Simulation summary

Calculations on dipotassium chromate (K2CrO4) [#62] with revTPSS yield a volume per atom of 17.2 Å3/atom. As measured, it has a volume of 16.84 Å³/atom (diffraction).
With r2SCAN+rVV10, we obtain for amorphous Sb56Ge8S36 (remark: a learned potential made the glass) a vibrational specific heat (harmonic, T = 500 K) of 0.285 kJ/(kg K) and a vibrational specific heat (harmonic, T = 600 K) of 0.287 kJ/(kg K).
Calculations on CsKAu2Cl8 [C2] with HSE06 yield a volume per atom of 32.4 Å3/atom.
With r2SCAN shifted to the HSE06 gap, we obtain for Cs2Rb3ReO6 [#12] a long-wavelength refractive index of 1.96, an ε_∞ of 3.83, a 589 nm refractive index of 2.03, a birefringence Δn at long wavelengths of 0.044, a Δn at 589 nm of 0.055 and an Abbe number (ν_d) of 16.
Calculations on LiSr2PaS5 [Cmc21] with r2SCAN+rVV10 yield an average Bader volume of Li of 3.6 Å³, an average Bader volume of Sr of 19.1 Å³, an average Bader volume of Pa of 18.7 Å³ and an average Bader volume of S of 31.2 Å³.
With r2SCAN+rVV10, we obtain for Rb2Hg2PtBr8 [#12] a mean net atomic charge of Rb from Bader analysis of 0.86 e, a mean net atomic charge of Hg from Bader analysis of 0.72 e, a mean net atomic charge of Pt from Bader analysis of 0.32 e and a mean net atomic charge of Br from Bader analysis of -0.43 e.
Calculations on O on Se's site in TeSe [P1] (site 1a at 0.5 0.22 0.17, in the growth that favours it most) with r2SCAN+rVV10 with HSE06 band edges (remark: further charges may be stable) yield a defect formation energy at mid-gap of 1.22 eV.
Calculations on MnNi3Si8 [#221] with r²SCAN (remark: the magnetic order is undecided) yield a net magnetization of 0.09 μ_B/atom.
Calculations on the (100) BaAg2GaGe surface [#129] (9.1 Å slab) with HSE06 (remark: doubtful: it includes the strain energy of another functional's geometry) yield a specific surface energy of 0.76 J m-2.
Calculations on Li4SnVO6 [#5] with HSE06 yield a calculated minimum direct band gap of 3.03 eV and a calculated electronic band gap E_g with SOC included of 2.92 eV.
Calculations on Tl3PbIn3I8 [R-3m] with r2SCAN+rVV10 yield an In quadrupolar coupling constant C_Q (absolute value) of 18.8 MHz and a highest-frequency In NQR line of 3.06 MHz.
Calculations on MoFe2 Laves phase with r²SCAN yield a Fermi-level DOS projected onto Mo 4d orbitals (per eV per Mo atom) of 0.83 and a Fermi-level DOS projected onto Fe 3d orbitals (per eV per Fe atom) of 0.53.
With r²SCAN, we obtain for Ta2CoNi6 [C2/m] a Fermi-level DOS projected onto Ta 5d orbitals (per eV per Ta atom) of 0.49, a Fermi-level DOS projected onto Co 3d orbitals (per eV per Co atom) of 0.93 and a Fermi-level DOS projected onto Ni 3d orbitals (per eV per Ni atom) of 0.62.
Calculations on Cs2RbOsO4 [#5] with r²SCAN yield a volume per atom of 22.3 Å3/atom.
With r2SCAN+rVV10 with HSE06 band edges, we obtain for Pnma CaTiO3(010) on a R-3m NaN3(01-12) substrate a hole barrier from CaTiO3 into NaN3 of -0.358 eV and an electron barrier from NaN3 into CaTiO3 of -1.67 eV.
With r2SCAN+rVV10, we obtain for the Fm-3m GdSb(100)/Fm-3m TaN(100) interface an ideal work of separation (W_sep) of 1.44 J m-2, a shortest nearest-neighbour distance across the interface of 2.60 Å and a ΔΦ (GdSb relative to TaN) of 0.994 eV.
Calculations on TiRuRhSb [#119] with r²SCAN yield an EFG V_zz (Ti) of -2.25 ×10²¹ V/m², an EFG asymmetry (Ti) of 0.00, a Ti quadrupolar coupling constant C_Q (absolute value) of 13.4 MHz, a highest-frequency Ti NQR line of 2.87 MHz, an EFG V_zz (Ru) of -2.22 ×10²¹ V/m² and an EFG asymmetry (Ru) of 0.00.
Calculations on RbCuZrS3 [#62] with r²SCAN yield a bulk modulus of 41 GPa.
Calculations on SnZnSeTe [#186] with optB86b-vdW+U yield a harmonic mean of the directional hole effective masses of 0.199 m0.
With r²SCAN, we obtain for BaThV2O8 [#164] an EFG V_zz (Ba) of -15.0 ×10²¹ V/m², an EFG asymmetry (Ba) of 0.00, a Ba quadrupolar coupling constant C_Q (absolute value) of 85.3 MHz, a highest-frequency Ba NQR line of 42.7 MHz, an EFG V_zz (Th) of -62.9 ×10²¹ V/m² and an EFG asymmetry (Th) of 0.00.
Calculations on Y2IrSi [#38] (uniaxially strained by +2% along [001], zero transverse strain) with PET-OMat-S (machine-learned potential) yield a softest optical mode frequency at q = 0 (negative if unstable) of 94.25 cm^-1.
Calculations on potassium tetraperoxotantalate(V) (K3Ta(O2)4) [#121] with r²SCAN yield a r2SCAN-calculated gap in the absence of spin-orbit effects of 3.95 eV.
Calculations on ordered Mg0.125Zn0.875O [#156] (+3% biaxial strain in (0001), no Poisson relaxation) with rigid-ion Morse (force field) yield a total energy per atom referenced to zero strain of 20.62 meV per atom and a mean in-plane stress σ_∥ (positive = tensile) of 8.742 GPa.
Calculations on MgMnSe2 [#115] (at 1.5 GPa) with PBEsol yield a net magnetization of 1.25 μ_B/atom.